Crystal; Space group; Case; Functional; Remark; Result; expt.
GeW2O7; P2_1; -; r2SCAN+U+rVV10; -; "largest atomic moment 0.40 μB; magnetisation 0.00 T; lead of parallel spins over the best other order -11 meV per magnetic atom"; -
PaAlBr6Cl2; P1; -; DFT-r2SCAN; -; "density 3.77 g/cm³; cohesive energy 3.65 eV/atom"; -
rhodium monohydride; Fm-3m; -; DFT-r2SCAN; -; bulk modulus 242 GPa; -
CoCsS2; Immm; -2.25% biaxial strain parallel to (100), zero out-of-plane strain; PBEsol+DMFT; -; "largest lasting moment of a d shell in the paramagnet 0.639 μB; largest instantaneous moment of a d shell 1.651 μB; mass enhancement of the quasiparticles 1.608"; -
yttrium(III) fluoride(10-11) slab; P-3c1; F termination above half a layer of F, half a layer of F and Y; DFT-r2SCAN; -; calculated gap at face 7.72 eV; -
MnWZr; Imma; -; DFT-r2SCAN; -; "mean Bader charge (Zr) 1.40 e; mean Bader charge (W) -1.01 e; mean Bader charge (Mn) -0.39 e"; -
AlF3; Cmcm; O on F's site, site 4c at 0 0.03 0.25; r2SCAN with HSE06 band edges; -; emission width at 300 K (electron capture at charge 0) 0.93 eV; -
Ta2AgTe4; Pm; -; r2SCAN+rVV10; -; "permittivity at 633 nm (ε1) 9.5; permittivity at 633 nm (ε2) 9.5"; -
Al4Co5Si; P4/mmm; -; DFT-r2SCAN; -; states at the Fermi level 0.31 per eV per atom; -
VTl3Se2S2; Fmm2; -; r2SCAN+rVV10; -; mean electron mass 1.90 m_e; -
Sr3P2S8; R-3c; -; r2SCAN+rVV10; -; "shear modulus 10.2 GPa; Young's modulus 27.7 GPa; Poisson ratio 0.35; density 2.87 g/cm³; hydrostatic bulk modulus 31.3 GPa; universal anisotropy index 0.86"; -
iron rhodium; R-3m; -; DFT-r2SCAN; -; energy of formation -0.08 eV/atom; -
Sn2AuCu3; P-3m1; -; DFT-PBEsol; -; energy of formation 0.08 eV/atom; -
Zr2TiO6; P42/mnm; at 300 K; DFT-r2SCAN; -; "median free path (heat carriers) 5.5 nm; median speed (heat carriers) 3.8 km/s; median lifetime (heat carriers) 1.5 ps"; -
PaIn2NaBr8; P2/m; -; r2SCAN+rVV10; -; "mean Bader charge (Na) 0.88 e; mean Bader charge (In) 0.76 e; mean Bader charge (Pa) 2.40 e; mean Bader charge (Br) -0.60 e"; -
β-manganese monoselenide; -; -; DFT-HSE06; -; calculated band gap 3.22 eV; MnSe (F-43m): band gap 3.4 eV (film)
AlCo2Sc3; P4/mmm; -; DFT-r2SCAN; -; "mean Bader basin volume (Sc) 11.3 Å³; mean Bader basin volume (Co) 21.5 Å³; mean Bader basin volume (Al) 24.7 Å³"; -
MnCl2·H2O; Pnma; -; r2SCAN+U+rVV10; -; density 2.56 g/cm³; -
tetragonal tantalum oxide phosphate; -; -; DFT-r2SCAN; -; highest polar longitudinal frequency 1238 cm-1; -
AlZnAsTe; R3m; temperature: 300, mass of: As, mass: 121.8; Boltzmann equation in r2SCAN+rVV10, with As's mass set to 121.8; -; "mean lattice thermal conductivity at 300 K by the Boltzmann equation in r2SCAN, with one element's mass changed 23.24 W/(m K); lattice thermal conductivity in its best direction at 300 K by the Boltzmann equation in r2SCAN, with one element's mass changed 25.06 W/(m K); lattice thermal conductivity in its worst direction at 300 K by the Boltzmann equation in r2SCAN, with one element's mass changed 19.59 W/(m K); ratio of the best direction's lattice thermal conductivity to the worst's at 300 K by the Boltzmann equation in r2SCAN, with one element's mass changed 1.28; mean lattice thermal conductivity with one isotope of each element at 300 K by the Boltzmann equation in r2SCAN, with one element's mass changed 24.12 W/(m K); mean width of the phonons, as a share of their frequency, at 300 K by the Boltzmann equation in r2SCAN, with one element's mass changed 0.53 %"; -
RhK6F12; P-1; -; r2SCAN shifted to the HSE06 gap; -; "refractive index at long wavelengths 1.50; electronic permittivity 2.24; refractive index at 589 nm 1.55; birefringence at long wavelengths 0.129; birefringence at 589 nm 0.204; onset of direct absorption at 1 per μm 2.61 eV"; -
Zn2Cd2TeS3; C2; -; G0W0@r2SCAN (with r2SCAN's spin-orbit coupling added); -; "calculated least direct gap by G0W0 with spin-orbit coupling 2.30 eV; calculated excess of the least direct gap over the band gap by G0W0 with spin-orbit coupling 0.00 eV"; -
antigorite (Mg48Si34O147H62); -; -; DFT (LDA); -; "elastic constant C33 181 GPa; elastic constant C44 68.2 GPa; elastic constant C66 21.3 GPa"; -
SnCa4Te5; I4/mmm; -; r2SCAN and r2SCAN+rVV10; -; "electronic permittivity 10.9; refractive index 3.31; birefringence 0.874; reflectance below the gap 0.287; electronic polarisability 58.8 Å³ per formula unit; highest polar longitudinal frequency 215 cm-1"; -
Al2Rh3Sr; P6/mmm; -; DFT-r2SCAN; -; "reflectance (450 nm) 52 %; reflectance (550 nm) 60 %; reflectance (633 nm) 62 %; reflectance (650 nm) 64 %"; -
Ga3Ni2Mn; P4/mmm; -; DFT-r2SCAN; -; "magnetisation 0.49 T; spin polarisation at Fermi level 3 %"; -
Ca5MgTe6; C2/m; Li on Ca's site, site 2a at 0 0 0, in the growth that favours it most; r2SCAN+rVV10 with HSE06 band edges; further charges may be stable; formation energy with Fermi level in mid gap -0.13 eV; -
Au2BaO4(110) slab; I4_1/a; half a layer of Au termination above O; DFT-r2SCAN; -; surface energy 1.18 J/m2; -
Sn4CuAuNi2; P-31m; -; DFT-HSE06; -; calculated band gap 0.00 eV; -
Pt5Rh6Ta; Cmmm; -; DFT-r2SCAN; -; "interband ε2 (0.5 eV) 184; interband ε2 (0.75 eV) 96; interband ε2 (1 eV) 65; interband ε2 (1.25 eV) 51; interband ε2 (1.5 eV) 39; interband ε2 (2 eV) 27"; -
In4CdP4S; R3m; -; DFT-HSE06; -; "calculated least direct gap 1.30 eV; calculated band gap with spin-orbit coupling 1.27 eV"; -
rhombohedral perovskite lanthanum gallium oxide; -; substitutional mercury impurity at the gallium site (HgGa), 1 in every 6 substituted; r2SCAN+D3(BJ)-ATM; -; "net spin moment of the cell 1 μB; largest spin moment on one atom 0.225 μB"; -